{"compound": "CeAg2In", "space_group": "Fm-3m", "method": "r²SCAN", "volume [Å3/atom]": 23, "expt.": "volume = 22.45 Å³/atom (diffraction)"}
{"compound": "Zr2PdSi2", "space_group": "C2/m", "method": "r²SCAN", "volume [Å3/atom]": 17}
{"compound": "GaIn3N2Sb2", "space_group": "Pm", "method": "rev-vdW-DF2", "volume [Å3/atom]": 21}
{"compound": "ZrNiGe", "space_group": "Pnma", "method": "r²SCAN", "volume [Å3/atom]": 16}
{"compound": "Mg5TiPt6", "space_group": "Immm", "method": "r²SCAN", "volume [Å3/atom]": 16}
{"compound": "LiBiO3", "space_group": "Pccn", "method": "r²SCAN", "volume [Å3/atom]": 12}
{"compound": "Pr3NiSi3", "space_group": "Imm2", "method": "r²SCAN", "volume [Å3/atom]": 23}
{"compound": "Hf2CS", "space_group": "R3m", "method": "r²SCAN", "volume [Å3/atom]": 15}